Computed values

Calculations on Cu3Bi4AgO4S4 [P-42m, no. 111] with r2SCAN+rVV10 with the gap of HSE06, with independent particles yield a thin-film extinction coefficient (k) at λ = 248 nm of 1.64 and a film RI at 248 nm of 2.99.
Calculations on crystalline NiW/HfO2 with r2SCAN with HSE06 band edges (remark: a learned potential made the glass; doubtful) yield a p-type barrier height of 3.814 eV.
With r²SCAN, we obtain for a (116)-oriented surface of chalcopyrite magnesium silicon arsenide a surface energy γ of 0.86 J/m².
With r²SCAN, we obtain for Hf2ZnSrN4 [Cmcm, no. 63] an electron polaron coupling constant α of 1.39, an e⁻ polaron binding energy of 87 meV, an e⁻ polaron eff. mass of 0.75 m_e, a valence-band Fröhlich constant of 1.34, a hole polaron binding energy of 84 meV and a polaron effective mass m_p* (holes) of 0.71 m_e.
Calculations on ScCuSe2 [Pnma, no. 62] with r²SCAN yield a volume of 20.8 Å3/atom.
Calculations on a (001)-oriented surface of TaZrN [P4/nmm, no. 129] (slab: large) with RPBE yield a RPBE adsorption energy of CO of -0.46 eV.
Calculations on Ni3Y3Sb4 [I-43d, no. 220] with r²SCAN yield an E_f of -0.88 eV/atom.
With HSE06 + SOC, we obtain for Ga2ZnTe3S [P1, no. 1] an intrinsic electron or hole concentration at 900 K of 8.9e+14 per cm³.
Calculations on Na6Ge2Se7 [C2/c, no. 15] with r2SCAN+rVV10 yield a number of electrons in occupied 4s states per Ge atom of 1.3, an occupied Ge 4s band center relative to the valence band maximum of -9.10 eV, a number of electrons in occupied 4p states per Ge atom of 2.3, a number of electrons in occupied 4p states per Se atom of 4.8 and an occupied Se 4p band center relative to the valence band maximum of -1.45 eV.
Calculations on ThWO7Te [P2_1/c, no. 14] (evaluated at temperature T = 300 K) with r²SCAN yield a κ_L along a of 2.6 W/(m·K), a lattice thermal conductivity along [010] of 1.6 W/(m·K) and a κ_L along c of 1.4 W/(m·K).
With r²SCAN, we obtain for GaNaRb2F6 [Fm-3m, no. 225] a volume of 14.7 Å3/atom.
Calculations on Rb12Cu4ZnNb6Te24 [C2] with r2SCAN+rVV10 yield an E_f of -0.76 eV/atom.
Calculations on FeHoSi3 [I4mm, no. 107] with r²SCAN yield a volumetric mass density of 6.55 g/cm^3, a decomposition energy (negative if stable) of 47 meV atom⁻¹ and a total density of states (TDOS) at E_F of 0.37 per eV per atom.
With r2SCAN+rVV10 with HSE06 band edges, we obtain for an interstitial H atom in PaRbS3 [Pm-3m, no. 221] a zero-phonon transition energy for hole capture by the q = 0 defect of 1.61 eV, a d_FC (hole capture, initial charge state 0) of 0.31 eV, an average phonon energy for hole capture in charge state 0 of 58 meV, a lower bound on the electron–phonon coupling strength (Huang–Rhys S) for hole capture at defect charge 0 of 5.3, a classical hole capture barrier (q = 0) of 1.38 eV and a luminescence peak if a centre of charge 0 captures a hole radiatively of 1.30 eV.
Calculations on SnCuLa3S7 [P6_3, no. 173] with r²SCAN yield a NLO coefficient d_powder of 5.98 pm/V, a maximum SHG coefficient d for parallel pump and harmonic polarizations of 6.83 pm/V and a nonlinear optical Miller delta δ_M of 0.031 pm/V.
Calculations on ZnVZr2N [P4/mmm, no. 123] with r²SCAN yield a number of electrons in occupied 4d states per Zr atom of 3.1, an occupied Zr 4d band center relative to the Fermi level of -2.21 eV, a number of electrons in occupied 3d states per V atom of 3.7, an occupied V 3d band center relative to the Fermi level of -1.77 eV, a number of electrons in occupied 3d states per Zn atom of 9.9 and an occupied Zn 3d band center relative to the Fermi level of -7.10 eV.
With r²SCAN, we obtain for GaIn3O6 [Ia-3, no. 206] (spin-restricted) a calculated VBM–CBM gap of 1.77 eV.
With r2SCAN+rVV10, we obtain for BaSrZn [P4/nmm] an energy above hull (E_hull) of 6 meV atom⁻¹, an E_coh of 2.08 eV/atom and a volumetric mass density of 4.08 g/cm^3.
Calculations on CaRhGa5 [P4/mmm] with r²SCAN yield a reflectivity at 450 nm of 61 %, a reflectivity at 550 nm of 64 %, a reflectivity at 633 nm of 67 % and a reflectivity at 650 nm of 67 %.
Calculations on BiFe2Nb2Sb [Pm, no. 6] with r²SCAN yield a number of electrons in occupied 6p states per Bi atom of 3.5, an occupied Bi 6p band center relative to the valence band maximum of -3.65 eV, a number of electrons in occupied 5s states per Sb atom of 1.4, an occupied Sb 5s band center relative to the valence band maximum of -10.28 eV, a number of electrons in occupied 5p states per Sb atom of 3.5 and an occupied Sb 5p band center relative to the valence band maximum of -3.83 eV.
With GGA-PBEsol, we obtain for ZnCu2Sr2O2Se2 [I4/mmm, no. 139] an a-axis lattice constant of 4.038 Å, a lattice constant c of 18.11 Å, a volumetric mass density of 6.271 g/cm^3 and an average nearest-neighbor distance ⟨d_NN⟩ of 2.353 Å. When it is measured, a = 4.065, c = 18.375 Å (powder neutron diffraction).
Calculations on calcium metaniobate [C2/m, no. 12] (-1% (001) biaxial strain) with HSE yield a volume of 13.6 Å3/atom. As measured, unstrained CaNb2O6 (Pbcn) has a volume of 12.41 Å³/atom (diffraction).
Calculations on Sc3Nb [I4/mmm] with r²SCAN yield a L* of 79, a redness (a*) of 4, a color parameter b* of 0.00 and a metric chroma C*_ab of 4.
Calculations on GaPO3Se [P1] with r²SCAN yield a CBM effective mass of 0.48 m_e.
With GGA-PBEsol, we obtain for SrFeBi2O6 [R3] (spins 120° spiral) a magnetic moment of 0.00 μ_B/atom.
With HSE, we obtain for LiNaSe [Pnma, no. 62] a calculated minimum direct band gap of 3.49 eV and a calculated E_g (with SOC) of 3.40 eV.
With r2SCAN+rVV10, we obtain for tantalum diselenide [P6_3mc, no. 186] an EFG tensor eigenvalue V_zz for Ta of -17.6 ×10²¹ V/m², an asymmetry parameter of the electric field gradient at Ta of 0.01, a magnitude of e²qQ/h at the Ta site of 1353 MHz and a highest pure quadrupole resonance frequency of tantalum of 290 MHz.
Calculations on an isolated sheet of NiMnSTe [R3m, no. 160] (1L nanosheet) with r2SCAN+rVV10 (remark: doubtful) yield an E_f of -0.50 eV/atom.
With r2SCAN+rVV10 with HSE06 band edges, we obtain for N at the S position in Al2Ag2Te3S [C2, no. 5] (under the most favorable growth conditions for the defect) a defect formation enthalpy with the Fermi energy at midgap of 1.94 eV.
Calculations on ZnNaRb2F6 [Fm-3m, no. 225] with WC yield an E_f of -2.51 eV/atom.
Calculations on In4SrS7 [Pmmn, no. 59] with r2SCAN+rVV10 yield an average Bader volume per Sr atom of 22.2 Å^3, an average Bader volume per In atom of 17.1 Å^3 and an average Bader volume per S atom of 30.4 Å^3.
Calculations on Zn3Au3Y [R-3, no. 148] with r²SCAN yield a resistivity–mean free path product along the worst axis of 26.1 ×10⁻¹⁶ Ω m².